r²SCAN run on cubic Li3Au (space group Fm-3m, #225), uniaxially strained by +3% along [001], zero transverse strain (remark: doubtful: the differences between the cells may be largely numerical noise or rounding) finished: resistivity times mean free path, ρλ (mean over directions) = 12.76 10⁻¹⁶ Ω m², resistivity times mean free path, ρλ (in the basal plane) = 12.71 10⁻¹⁶ Ω m², resistivity times mean free path, ρλ (along c) = 12.85 10⁻¹⁶ Ω m²
r²SCAN run on trigonal Cs2Li3MgAs2 (space group P3m1, #156) finished: density = 2.94 g/cm³, states at Fermi level = 0.334 per eV per atom
HSE06 run on tetragonal KScTe4 (space group P4/nbm, #125) finished: calculated band gap = 0.41 eV
r2SCAN+rVV10, from the optical spectrum run on cubic Nb6NiPd (space group Pm-3, #200) finished: plasma energy of the free electrons = 3.11 eV
the study of doping limits (r2SCAN, against HSE06's band edges) run on triclinic Tl2Sn3O7 (space group P-1, #2) finished: p-type doping limit above the valence-band top = 1.10 eV
PBEsol run on anduoite (ruthenium diarsenide) finished: volume = 16.6 Å³/atom; vs lab value: volume = 16.61 Å³/atom (diffraction)
RPBE run on MgInAlO4 (space group R3m) finished: mean electron mass = 0.30 m_e
PET-MAD-S 1.6 (machine-learned potential) run on trigonal Al2BAs3 (space group P3m1, #156), shear strain of +3.6% between the [1-100] and [0001] directions finished: energy relative to the unstrained cell = 3.403 meV/atom, shear stress = 1.603 GPa